Simulation summary

At the DFT (r2SCAN) level, Pd2PtSc3 [P-3m1, no. 164] shows a closest Sc–Pt contact distance of 2.83 Å and a closest Sc–Pd contact distance of 2.84 Å.

According to r2SCAN+rVV10, CuInSe4Sn [I-4, no. 82] has a formation energy relative to the convex hull of 14 meV per atom, a cohesive energy E_c of 3.49 eV/atom, a calculated density of 5.52 g/cm³ and an E_form (SOC) of -0.481 eV/atom. When CuInSe4Sn (tetragonal) is measured, the density is 5.58 g/cm³ (calculated from X-ray cell).

According to r2SCAN+rVV10, C14H19N3 [P21, no. 4] has a closest C–H contact distance of 1.08 Å, a closest C–N contact distance of 1.32 Å and a first-neighbor distance r(C–C) of 1.37 Å.

At the r2SCAN+rVV10 level, BeCl20K8Zr6 [Fm-3m, no. 225] shows a mean K Bader volume of 21.6 Å^3, a mean Be Bader volume of 13.7 Å^3, a mean Zr Bader volume of 14.5 Å^3 and a mean Cl Bader volume of 31.9 Å^3.

According to DFT (r2SCAN), GeHfMn [P-62m, no. 189] has a maximum atomic magnetic moment μ_max of 3.35 μB, a J_s of 0.66 T, an unsigned degree of spin polarisation at E_F of 2 % and an energy change from FM to the most stable non-FM ordering of 84 meV per magnetic atom.

According to DFT (r2SCAN), BaGaO7ScZn3 [P63mc, no. 186] has a calculated density of 5.54 g/cm³, an energy above the lowest-energy combination of other phases of -7 meV per atom and a cohesive energy E_c of 4.95 eV/atom.

According to r2SCAN+rVV10 with HSE06 band edges, Fm-3m TiN(100)/I-4 ZnAl2Se4(100) (remark: this method failed a lab check: a barrier's change between two metals on one substrate) has an n-SBH of 0.0935 eV and a p-SBH of 3.14 eV.

According to DFT (r2SCAN), Al2GeSc [P4/mmm, no. 123] has an electric field gradient V_zz at Sc of 0.18 ×10²¹ V/m², a quadrupole asymmetry parameter for scandium of 0.00, a magnitude of C_Q(Sc) of 0.970 MHz, a highest Sc NQR frequency of 0.208 MHz, an electric field gradient V_zz at Al of -1.67 ×10²¹ V/m² and a quadrupole asymmetry parameter for aluminum of 0.57.

At the r2SCAN+rVV10 level, zinc-blende AlP shows an effective isotropic shear modulus μ of 51.1 GPa, an E (polycrystalline average) of 129 GPa, an isotropic Poisson's ratio of 0.265, an elastic constant C11 of 138 GPa, an elastic constant C12 of 68.8 GPa and an elastic constant C13 of 68.8 GPa.

At the r2SCAN+rVV10 level, vacancy-ordered double perovskite Rb2PdCl6 [Fm-3m] shows a mean Rb Bader volume of 26.0 Å^3, a mean Pd Bader volume of 12.5 Å^3 and a mean Cl Bader volume of 28.3 Å^3.

According to DFT (r2SCAN), CrCuSe4 [P21/c, no. 14] has a number of electrons in occupied 3d states per Cu atom of 9.7, an occupied Cu 3d band centre relative to E_F of -2.47 eV, a number of electrons in occupied 3d states per Cr atom of 4.8, an occupied Cr 3d band centre relative to E_F of -2.99 eV, a number of electrons in occupied 4p states per Se atom of 4.4 and an occupied Se 4p band centre relative to E_F of -4.31 eV.

According to r2SCAN+rVV10, C10H9NO2Se [P-1, no. 2] has an average volume per atom of 9.7 Å³/atom. As measured, it has a volume of 10.50 Å³/atom (298 K, diffraction).

At the hybrid DFT (HSE06) level, the C–H complex (C_O–H_i) in monoclinic O2Zr (remark: C_O–H_i(+7) may not be converged; shallow levels aren't counted) shows a highest stable q of 7 e.

At the DFT (r2SCAN) level, Nb4Pt3Ru [Pmmm, no. 47] shows a number of electrons in occupied 4d states per Nb atom of 4.2, an occupied Nb 4d band centre relative to E_F of -2.49 eV, a number of electrons in occupied 4d states per Ru atom of 7.3, an occupied Ru 4d band centre relative to E_F of -2.39 eV, a number of electrons in occupied 5d states per Pt atom of 8.8 and an occupied Pt 5d band centre relative to E_F of -4.14 eV.

At the hybrid DFT (HSE06) level, B2CS(110) surface [I-42d, no. 122] (5.8 Å film) shows a calculated VBM–CBM gap of 1.82 eV.

At the r2SCAN+D3(BJ) level, AgAuBr3Cl [Cc, no. 9] shows a harmonic average of the effective mass of holes over crystal directions of 0.961 m₀, an ω_max(Γ) of the simulation cell of 312.7 cm⁻¹ and a ΔE_mix vs. C2/c AgAuCl4 and C2/c AgAuBr4 of 2.785 meV per atom.

According to DFT (r2SCAN), NiPtSb4 [P2/m, no. 10] has a closest Ni–Sb contact distance of 2.53 Å and a closest Pt–Sb contact distance of 2.68 Å.

According to DFT (r2SCAN), AgCu6Ga [P-6m2, no. 187] has a ħω_p of 6.96 eV, a Fermi-surface rms average of v_F of 9.59 ×10⁵ m/s, a ρ·λ of 10.3 ×10⁻¹⁶ Ω m², a smallest intraband plasma frequency of 6.41 eV, a maximum Drude plasma frequency of 7.94 eV and a ρ × λ (best axis) of 8.15 ×10⁻¹⁶ Ω m².

At the DFT (r2SCAN) level, B2Hf2Ni [Cmmm, no. 65] shows a magnetic moment of 0.00 Bohr magnetons per atom.

According to DFT (r2SCAN), Mo3W [Cmcm, no. 63] has a ΔE_f of 0.00 eV/atom.

At the r2SCAN+rVV10 level, C12H18MoS6 [P-1, no. 2] shows a sulfur 3p band centre (filled states only, valence band top at zero) of -2.91 eV.

According to hybrid DFT (HSE06), CuInLa2 [Fm-3m, no. 225] has a calculated VBM–CBM gap of 0.00 eV.

According to r2SCAN+U, Cr2MnO24P6Ti3 [P1, no. 1] has a magnetic moment of 0.00 Bohr magnetons per atom.

At the DFT (r2SCAN) level, V2Fe [Cmcm] shows a lowest ω_opt(Γ) (< 0 if imaginary) of 173.1 cm⁻¹.

According to r2SCAN+rVV10, As3La2Y [I4/mmm, no. 139] has a ΔE_f of -1.80 eV/atom.

At the DFT (r2SCAN) level, B2 MgAu [Pm-3m] shows an RMS Fermi speed of 1.43 ×10⁶ m/s, a logarithmic moment ω_ln of the Eliashberg function of 8.1 meV, an Allen–Dynes root-mean-square phonon frequency ω_2 of 14 meV, an EPC constant λ × second moment of the phonon energy ⟨ω²⟩ of 73 meV², a phonon energy ħω where cumulative λ(ω) reaches λ/2 of 6.9 meV and a ħω_max of 34 meV.

At the r2SCAN+rVV10 shifted to the HSE06 gap level, K2Pu2S6U [C2/m, no. 12] shows a refractive index along c* at a wavelength of 589 nm of 2.01, an index of refraction along b at a wavelength of 589 nm of 2.45 and a n_a(589 nm) of 2.53.

According to r2SCAN+rVV10, F2NReSeY [P-1, no. 2] has a ΔE_f of -2.32 eV/atom.

According to DFT (r2SCAN), BaGe4Sr [Immm, no. 71] has a real part of the dielectric function at 633 nm of 1.7 and an optical dielectric constant (imaginary part, 633 nm) of 7.8.

According to hybrid DFT (HSE06), Ba4RuRe2O12 [R-3m] has a calculated minimum direct energy gap of 1.11 eV, a bandgap calculated with spin–orbit coupling (SOC) of 1.00 eV and a calculated lowest direct energy gap with spin–orbit effects of 1.00 eV.

According to r2SCAN+U, Co3Mn7O11 [P1, no. 1] has a calculated density of 5.37 g/cm³ and an energy above the lowest-energy combination of other phases of 53 meV per atom.

At the r2SCAN+U level, Ba5Mn4Nd8O21 [I4/m, no. 87] shows a θ_CW without 4f moments of -17 K.